compound  space group  system  method  remark  result  lab value
Sr₂Au₂ZnSi₅  Amm2  -  DFT (PBEsol)  without LO-TO splitting  ω_max(Γ) 350 cm⁻¹  -
NaLi₈NSe₃  Pm3̄m  -  r²SCAN + SOC  -  VB split-off energy 0.15 eV; SOC-induced valence-band spin splitting 0.00 meV; valence-band spin-splitting coefficient α 0.00 eV Å; conduction-band spin splitting 0.00 meV; CB spin-splitting coefficient α 0.00 eV Å  -
VNi₂Pt₂  C2/m  -  r2SCAN meta-GGA  -  ε_1 at 633 nm -9.3; dielectric loss factor ε″ at 633 nm wavelength 40  -
CuSi2P3  Imm2  -  r2SCAN meta-GGA  -  NN Si–P separation 2.21 angstrom; NN Cu–P separation 2.26 angstrom  -
SrSiN2  P21/c  -  r²SCAN+rVV10  -  enthalpy of formation -1.46 eV per atom  -
BiMnSe₂Br  Pnma  -  r²SCAN+rVV10  -  stiffness coefficient c44 31.3 GPa; stiffness coefficient c55 23.9 GPa; stiffness coefficient c66 20.9 GPa  -
SrLa₂Cu₃Ag₃  P6̄2m  [112̄0] axis strained uniaxially by -1.6%  PET-MAD-S 1.6 (machine-learned potential)  -  volume 23.1 A^3/atom  -
Y3RhAl3Sn2  P-62m  -  r2SCAN meta-GGA  -  400–700 nm absorption cross section per volume of a sphere in water in the small-particle limit 11 μm²/μm³; 700–1350 nm absorption cross section per volume of a sphere in water in the small-particle limit 4.0 μm²/μm³  -
Al₂(CN₂)₃  R3̄c  -  r²SCAN + SOC  -  r²SCAN energy gap with spin-orbit interaction 3.41 eV  -
C4H4CuO6  P21212  -  r²SCAN+rVV10  -  average QTAIM charge of Cu 1.29 e; average QTAIM charge of H 0.39 e; average QTAIM charge of C 1.10 e; average QTAIM charge of O -1.21 e  -
K₃Sm₂ErS₆  C2/m  -  r²SCAN+rVV10  -  average QTAIM charge of K 0.80 e; average QTAIM charge of Sm 1.95 e; average QTAIM charge of Er 1.98 e; average QTAIM charge of S -1.38 e  -
BS  P2/m  -  r2SCAN meta-GGA  -  volume 13.6 A^3/atom  -
AgCuHfSe₃  Cmcm  -  r2SCAN meta-GGA  -  V_zz at the Ag nucleus -1.55 ×10²¹ V/m²; silver electric field gradient (EFG) asymmetry parameter 0.31; V_zz at the Cu nucleus 0.84 ×10²¹ V/m²; copper electric field gradient (EFG) asymmetry parameter 0.42; magnitude of the Cu quadrupole coupling constant 4.44 MHz; frequency of the uppermost Cu NQR line 2.28 MHz  -
Fe2CoIr5  I4/mmm  -  r²SCAN + SOC  -  m_L(Fe) with spins along the c direction 0.094 μB; iron orbital moment m_orb for S ∥ a 0.082 μB  -
TaCrP  Pnma  -  r2SCAN meta-GGA  -  magnetic moment per atom 0.60 μB/atom  -
CdZn₄Se₅  I4̄m2  conduction electrons  r²SCAN + SOC  -  S (600 K, doping 1e+18 cm⁻³) -317 μV K⁻¹; S (600 K, doping 1e+19 cm⁻³) -141 μV K⁻¹; S (600 K, doping 1e+20 cm⁻³) -42 μV K⁻¹  -
magnesium molybdate (MgMoO₄)  C2/c  -  HSE06 hybrid DFT  doubtful: it includes the strain energy of another functional's geometry  enthalpy of formation -2.25 eV per atom  MgMoO4 (monoclinic, C2/m): formation enthalpy -1400.4 kJ/mol (298 K)
distorted inverse spinel lithium copper vanadate  -  -  r2SCAN meta-GGA  -  one-dimensional rms displacement of Li atoms at 0 K 0.092 angstrom; one-dimensional rms displacement of Cu atoms at 0 K 0.042 angstrom; one-dimensional rms displacement of V atoms at 0 K 0.038 angstrom; one-dimensional rms displacement of O atoms at 0 K 0.058 angstrom  -
wurtzite zinc oxide  P6₃mc  (V_Zn–Hᵢ) defect complex  PBE0  -  complex binding energy for V_Zn⁰ + Hᵢ⁺ → (V_Zn-Hᵢ)⁺ (positive if bound) 1.76 eV; complex binding energy for V_Zn⁻ + Hᵢ⁺ → (V_Zn-Hᵢ)⁰ (positive if bound) 2.27 eV; complex binding energy for V_Zn²⁻ + Hᵢ⁺ → (V_Zn-Hᵢ)⁻ (positive if bound) 2.72 eV  -
1T-NbTe2  P-3m1  -  HSE06+D3(BJ)  -  volume 24.0 A^3/atom  NbTe2 (C2/m): volume 26.20 Å³/atom (diffraction)
Hf₄SiN₃  P6₃/mmc  -  r2SCAN meta-GGA  -  hafnium 5d occupation number per atom 2.6; barycentre of the filled part of the Hf 5d band referenced to the Fermi energy -4.22 eV; silicon 3p occupation number per atom 2.8; barycentre of the filled part of the Si 3p band referenced to the Fermi energy -3.59 eV; nitrogen 2p occupation number per atom 4.1; barycentre of the filled part of the N 2p band referenced to the Fermi energy -6.04 eV  -
VAu₅(110) surface  Cmmm  outermost layer a half-occupied layer of Au, subsurface Au and Au  r2SCAN meta-GGA  -  atom-projected moment m of the V atoms closest to the surface 2.50 μB  -
Sr₄Au₉In₁₃  P6̄m2  -  r2SCAN meta-GGA  -  NN Au–In separation 2.68 angstrom; NN Sr–Au separation 3.41 angstrom  -
CdGaPS  R3m  -  r2SCAN meta-GGA  -  percent a-axis strain at 1% volumetric strain 0.37; relative change in cell parameter c (%) for a relative volume change of 1% 0.27  -
LaSb₃O₉(001) surface  Cmcm  outermost layer a half-occupied layer of LaO, subsurface O, from the bulk band edges  HSE06 hybrid DFT  -  surface electron affinity (EA) 2.71 eV  -
RbLiFe₂Cl₆  P1  -  r²SCAN+U+rVV10  -  distance to the convex hull 86 meV per atom; density ρ 2.70 g/cc  -
orthorhombic zinc silicon nitride  Pna2₁  V_N center, 4a site at (0.11, 0.15, 0.41)  HSE06 hybrid DFT  further charges may be stable  luminescence band width at room temperature for capture of a hole by the defect with charge 0 0.59 eV  -
Ba₈Pd₂Ag  C2/m  -  r2SCAN meta-GGA  -  density ρ 4.18 g/cc  -
CaAlGaSe4  Ama2  -  DFT (PBEsol)  -  softest optical mode frequency at q = 0 (negative if unstable) 44.45 cm⁻¹; average high-frequency dielectric constant 6.859; long-wavelength refractive index n_∞ averaged over polarisation directions 2.619  -
Pd₁₇Se₁₅  Pm3̄m  Se 3d core level, reference: 2H-NbSe2, in space group 194  r2SCAN meta-GGA  -  binding energy relative to the Fermi level 54.14 eV; XPS chemical shift 1.04 eV; initial-state contribution to the core-level shift 1.32 eV; core-level shift due to final-state effects -0.28 eV  -
KNa2HfF8  P2/m  -  r2SCAN meta-GGA  -  electron effective mass along [100] 10 m_e  -
In2B4As3Sb3  P3m1  -  DFT (PBEsol)  without LO-TO splitting  ω_max(Γ) 629 cm⁻¹  -